Computed values

We ran MACE-MPA-0 (machine-learned potential) on Al3GaMg2O8 (Cm) and found that its formation energy is -2.8 eV per atom. When Ca5O13Ti4 (Cmc21) is calculated with r2SCAN meta-GGA, the formation energy is -3.4 eV per atom. We ran GGA-PBEsol on YLuAg4O8 (I-4) and found that its formation energy is -1.4 eV per atom. We ran SOGGA11 on Ba6SeS4 (C2/m) and found that its formation energy is -1.7 eV per atom. When HT-TiPtGe (Pnma) is calculated with MS2 (remark: doubtful: it includes the strain energy of another functional's geometry), the formation energy is -0.9 eV per atom. When Nb3Si2 (P4/mbm) is calculated with r2SCAN meta-GGA, the formation energy is -0.7 eV per atom. Experimentally, Bi2Ge2Te5 (P-3m1) has a formation enthalpy of -210 kJ/mol (powder, 298 K, EMF of concentration cells). We ran GGA-PBEsol on Bi2Ge2Te5 (Cm) and found that its formation energy is -0.1 eV per atom. We ran r2SCAN meta-GGA on lutetium orthoaluminate perovskite and found that its formation energy is -3.6 eV per atom. When Sc7Sn3C2 (Cmmm) is calculated with r2SCAN meta-GGA, the formation energy is -0.8 eV per atom. We ran HSE06 hybrid DFT on GaO6V3 (R3) and found that its formation energy is -2.6 eV per atom. We ran r2SCAN meta-GGA on Dy14MgS18Se6Zr (C2) and found that its formation energy is -2.2 eV per atom. When Pd3Te2 (P21/m) is calculated with r2SCAN meta-GGA, the formation energy is -0.3 eV per atom.